Calculated properties

Task: estimate the PBEsol result for Mn2FeAs [F-43m].
Answer: lattice constant a 5.637 Å, density 8.925 g/cm³, mean distance to the nearest neighbour 2.441 Å and mean distance from Fe to its 8 nearest neighbours 2.441 Å

Q: What does r2SCAN+D3(BJ) give for SiSTe [P21/c]?
A: The lattice constant a is 7.460 Å, the lattice constant b is 7.687 Å, the lattice constant c is 6.668 Å, the density is 3.565 g/cm³, the mean distance to the nearest neighbour is 2.262 Å and the β of the conventional cell is 113.8 °.

Q: What does r2SCAN give for Pb substituting for Ta in α-Ta2C [P-3m1] (1 in 18)?
A: The lattice constant a is 3.119 Å, the lattice constant c is 4.992 Å, the mean distance from the doped site to its 3 nearest neighbours is 2.511 Å and the change in volume per atom is 1.593 %.

Q: What does rVV10 give for hexagonal In2BP3O12 [P63/m, #176]?
A: The lattice constant a is 8.244 Å and the lattice constant c is 7.858 Å.
In experiments on it, a = 8.17, c = 7.737 Å (293 K, diffraction).

Q: What does r2SCAN give for rhombohedral Rh-Cu compound Rh3Cu5 [R-3m, #166]?
A: The lattice constant a is 5.235 Å and the lattice constant c is 12.65 Å.